DFT results

Formula; Space group; Case; Method; Calculated band-gap energy [eV]; lab value
CaGaSiN3; Cm; -; DFT-HSE06; 4.78; -
ScAlCO; R-3m; -; PBE0; 1.86; -
Cl2 Hf1 N2 Ti1; P21/m; -; DFT-HSE06; 2.20; -
Be1 O8 Re2; P-3m1; -; r²SCAN+rVV10; 4.12; -
Ba5Sb2O9Cl2; R-3m; -; DFT-r2SCAN; 2.08; -
Co1 F4 Mn1; Cm; -; r²SCAN+U; 3.61; -
antifluorite Be2B; Fm-3m; -; DFT-PBEsol; 0.00; -
CuInGeSe4; I-4; -; DFT-HSE06; 1.62; CuInGeSe4 (tetragonal): band gap = 1.26 eV
Co1 Te2; C2/m; -; r²SCAN+rVV10; 0.00; Co1 Te2 (Pnnm): band gap = 0 eV (a metal, no gap)
Co7 Si4; P-6m2; ferromagnetic configuration; WC; 0.00; -
Fe2 Lu1 Mn1; R3m; -; DFT-r2SCAN; 0.00; -
O2 Si1; Cc; at 9 gigapascals; HSE06@PBE; 8.06; O2 Si1 (amorphous, fused silica) at ambient pressure: band gap = 8.7 eV
B1 O3 Tl3; P-62m; -; DFT-HSE06; 1.78; -
zincblende InP; -; [001] axis strained uniaxially by -1.5%; PBE+D3; 0.60; unstrained InP (cubic (-43m), F-43m): band gap = 1.35 eV
Br2 Sn1; Pnnm; -; DFT-HSE06; 2.15; Br2 Sn1 (Pnma): band gap = 3.4 eV
Mg2Ti3B2O4; P-6m2; -; DFT-HSE06; 0.00; -